First-principles data

Sn4H8N2S2 (space group C2/c), ε_biax = +1% in the (001) plane
functional: r2SCAN
mean electron mass: 0.68 m_e

SrFe4Sn6 (space group Fmm2)
functional: r2SCAN
resistivity times mean free path along worst axis: 28.6 ×10⁻¹⁶ Ω m²
spin polarisation of current: 66 %

Ba2CrMoO6 (space group I4/mmm)
functional: r2SCAN+U and HSE06
static permittivity: 24.3

In2TeO6 (space group P321)
functional: r2SCAN
electrons per atom (filled shells, Te 5p): 1.2
band centre from the valence band top (filled shells, Te 5p): -4.96 eV
electrons per atom (filled shells, O 2p): 5.0
band centre from the valence band top (filled shells, O 2p): -2.13 eV

LaIr4Se8 (space group R-3m)
functional: r2SCAN
nearest neighbours (Ir–Se): 2.46 Å
nearest neighbours (La–Se): 2.92 Å

Ba2MgAg6Al (space group R-3m)
functional: r2SCAN
colour CIELAB (L*): 86
colour CIELAB (a*): -1
colour CIELAB (b*): 15
colour CIELAB (C*): 15

SrCuCrS3 (space group Cmcm)
functional: r2SCAN
remark: without LO-TO splitting
top optical phonon: 330 cm-1

cubic CdSe(110) with a fcc Cu(110) overlayer
functional: r2SCAN+rVV10
shortest distance across: 2.46 Å
interface dipole: -0.04 eV

clinopyroxene CaZnGe2O6 (space group C2/c), V_{Ca} defect, at the allowed chemical potentials that minimize its formation energy
functional: r2SCAN with HSE06 band edges
remark: further charges may be stable
formation energy with Fermi level in mid gap: 2.38 eV

HfVP (space group Pnma), pH: 7
functional: a Pourbaix diagram (r2SCAN, with tabulated energies of ions and oxides)
driving force to decompose in water at pH 7 and 1.23 V: 8.06 eV per atom
share of its atoms other than O and H that dissolve or leave as gas at pH 7 and 1.23 V: 67 %
volume of the solids with oxygen that it turns into at pH 7 and 1.23 V, over its own: 0.8

Pb2Bi2Te5 (space group P-3m1)
functional: r2SCAN+rVV10
permittivity at 633 nm (ε1): 15
permittivity at 633 nm (ε2): 34

CuZrNS (space group R-3m)
functional: r2SCAN
field gradient Vzz (S): 4.03 ×10²¹ V/m²
field gradient's asymmetry (S): 0.00
quadrupole coupling size (S): 6.76 MHz
highest NQR line (S): 3.38 MHz

VMoO5 (space group P4/n)
functional: r2SCAN
volume: 13.2 Å³/atom
lab value: volume 13.30 Å³/atom (diffraction)

Mg2ZrIn5 (space group I4/mmm)
functional: r2SCAN
remark: elastically unstable
elastic constant (C11): 58.7 GPa
elastic constant (C12): 70.6 GPa
elastic constant (C13): 48.2 GPa
elastic constant (C33): 99.5 GPa
elastic constant (C44): 28.4 GPa
elastic constant (C66): 29.4 GPa

YZn2Al (space group P6_3/mmc)
functional: PET-MAD-S 1.6 (machine-learned potential)
lowest optical phonon at the zone centre (negative if imaginary): 95.43 cm⁻¹

Sr2Ge (space group Fm-3m)
functional: r2SCAN shifted to the HSE06 gap
direct absorption at 589 nm: 13 per μm
efficiency of an ideal solar cell 0.5 μm thick by direct absorption: 24.8 %